DFT results

When CuAu₆Zn₂ [P4₂/mnm, tetragonal] is calculated with r²SCAN, the Fermi-level DOS projected onto Cu 3d orbitals (per eV per Cu atom) is 0.11, the Fermi-level DOS projected onto Au 5d orbitals (per eV per Au atom) is 0.074 and the Fermi-level DOS projected onto Zn 3d orbitals (per eV per Zn atom) is 0.006.

When Cs₂HfBr₄Cl₂ [C2/m, monoclinic] is calculated with r²SCAN+rVV10, the V/N is 33 Å3/atom.

We ran r²SCAN on amorphous Si₀.₇₇B₀.₂₃O₁.₃₀₂N₀.₃₈₉ (remark: a learned potential made the glass) and found that its static relative permittivity is 4.538.

We ran r²SCAN on Ag₂CdO₄ [I4₁/amd, tetragonal] (remark: without LO-TO splitting) and found that its ω_max(Γ) is 606 1/cm.

We ran r²SCAN+rVV10 on C₁₀H₂₂MgO₂ [C2/c, monoclinic] (remark: without LO-TO splitting) and found that its ω_max(Γ) is 3119 1/cm.

When electron carriers in Cu₂MgSiSe₂S₂ [Fmm2, orthorhombic] is calculated with HSE06 + SOC, the Seebeck coefficient at 900 K and a carrier concentration of 1e+18 cm⁻³ is -475 μV/K, the Seebeck coefficient at 900 K and a carrier concentration of 1e+19 cm⁻³ is -283 μV/K and the Seebeck coefficient at 900 K and a carrier concentration of 1e+20 cm⁻³ is -146 μV/K.

When HfZrRh [Cmcm, orthorhombic] is calculated with r²SCAN, the resistivity–mean free path product along the worst axis is 18.5 ×10⁻¹⁶ Ω m².

We ran r²SCAN on TiMnRu₂ [P4/mmm, tetragonal] and found that its R at λ = 450 nm is 64 %, its R at λ = 550 nm is 59 %, its R at λ = 633 nm is 56 % and its R at λ = 650 nm is 55 %.

When Ti₄Nb₂Mn₆Ge [R-3m, rhombohedral] is calculated with r²SCAN, the mass density is 6.71 g/cm³, the crystal binding energy relative to isolated atoms is 4.40 eV per atom and the D(E_F) is 0.74 per eV per atom.

We ran r²SCAN on KNbAs₂O₈ [P2₁/c, monoclinic] and found that its V/N is 16 Å3/atom.

We ran r²SCAN on Pd3C2 [P-1] (remark: the magnetic order is undecided) and found that its largest local moment is 0.48 μ_B, its net magnetization is 0.23 T, its unsigned degree of spin polarisation at E_F is 80 % and its energy advantage of parallel spin alignment over the best alternative arrangement is 0.0 meV per magnetic atom.

When Pb₃Cd₂S₂Se₃ [R3m, rhombohedral] is calculated with r²SCAN, the reciprocal of the direction-averaged inverse hole effective mass is 0.521 mₑ.

We ran r²SCAN with HSE06 band edges on Al on Si's site in BaZn2Si2O7 [Cmcm] (remark: further charges may be stable) and found that its ZPL of the conduction-band-to-defect transition (initial charge state 0) is 3.53 eV, its d_FC (electron capture, initial charge state 0) is 1.20 eV, its average phonon energy for electron capture in charge state 0 is 58 meV, its Huang–Rhys factor S (lower bound, electron capture, q = 0) is 20.8, its classical energy barrier to non-radiative electron capture by the defect in charge state 0 is 1.14 eV and its peak emission energy E_em for electron capture at charge 0 (if radiative) is 2.34 eV.

We ran PET-OMat-S (machine-learned potential) on LaCuSb [P6₃/mmc, hexagonal] and found that its G_Hill is 42.82 GPa, its Hill Young's modulus E_H is 107.3 GPa, its elastic stiffness coefficient c11 is 139.6 GPa, its elastic stiffness coefficient c12 is 52.40 GPa, its elastic stiffness coefficient c13 is 48.52 GPa and its elastic stiffness coefficient c33 is 89.77 GPa.

We ran r²SCAN on Sc₄MgFe₂Ni [R3m, rhombohedral] and found that its K_0 is 70 GPa.

We ran BEEF-vdW on tantalum(IV) telluride (TaTe₂) [R-3m, rhombohedral] and found that its formation energy from the elements is -0.3 eV per atom.

When Sr₃Ge₂O₇ [I4/mmm, tetragonal] is calculated with r²SCAN, the electron Fröhlich coupling constant is 1.70, the electron polaron binding energy E_p is 124 meV, the electron polaron effective mass is 0.53 mₑ, the α_h is 4.05 and the binding energy of the hole polaron is 306 meV.

We ran HSE on potassium hexafluoroiridate(V) (KIrF₆) [R-3, rhombohedral] and found that its theoretical smallest direct band-gap energy E_g,dir is 2.01 eV.

When Na₅MoO₅ [C2/m, monoclinic] is calculated with r²SCAN+U, the average electron effective mass is 22.00 mₑ.

When Mg₄AgZn₃ [R-3m, rhombohedral] is calculated with r²SCAN, the shortest Mg–Zn distance is 2.82 angstrom and the shortest Mg–Ag distance is 2.84 angstrom.

When Cu₃Ga₃Te₄Se₂ [Cc, monoclinic] is calculated with r²SCAN+rVV10, the K_0 is 62 GPa.

We ran r²SCAN on Al2GeTe [I-42d] and found that its mass density is 3.95 g/cm³, its energy above the convex hull of competing phases is -5 meV/atom and its crystal binding energy relative to isolated atoms is 3.60 eV per atom.

When HfTeH2 [R3m] is calculated with GGA-PBEsol, the lowest zone-centre optic mode frequency (negative when imaginary) is 137.9 1/cm.

When TlAgTe2 [I-4m2] is calculated with HSEsol, the V/N is 28 Å3/atom. When TlAgTe2 (I-4m2) is measured, the volume is 29.23 Å³/atom (diffraction).